Simulation summary

crystal & symmetry & case & functional & volume [Å³ per atom] & experiment \\
\hline
Ge & - & at p = 2 GPa & DFT-PBEsol & 22.2 & Ge (Fd-3m) at ambient pressure: volume 22.63 Å³/atom (298 K, diffraction) \\
cubic CdSe & F$\bar{4}$3m & at p = 4.5 GPa & DFT-r2SCAN & 26.7 & CdSe (P63mc) at ambient pressure: volume 28.05 Å³/atom (diffraction) \\
ZrSiC2 & R3m & - & DFT-r2SCAN & 13.4 & - \\
BaBiO2Br & C2/m & - & vdW-DF3-opt2 & 23.1 & - \\
Li2PtIn & F-43m & - & DFT (LDA) & 15.0 & - \\
In$_2$Se$_3$ & P31m & - & DFT-r2SCAN & 30.2 & In2Se3 (R-3m): volume 27.85 Å³/atom (diffraction) \\
cristobalite-type BAsO$_4$ & I$\bar{4}$ & - & PET-OMat-S (machine-learned potential) & 12.0 & volume 11.26 Å³/atom (diffraction) \\
Mo$_2$CGe & P$\bar{6}$m2 & - & SevenNet-l3i5 (machine-learned potential) & 13.3 & - \\
Sr$_2$Sb & I4/mmm & - & r2SCAN+rVV10 & 37.2 & volume 36.29 Å³/atom (diffraction) \\
calcite-type ScBO$_3$ & R$\bar{3}$c & - & PET-MAD-S 1.6 (machine-learned potential) & 10.0 & volume 9.93 Å³/atom (diffraction) \\
UAuS & P4/nmm & - & DFT-PBE & 21.0 & - \\
ScVC2 & R-3m & - & DFT-r2SCAN & 10.4 & - \\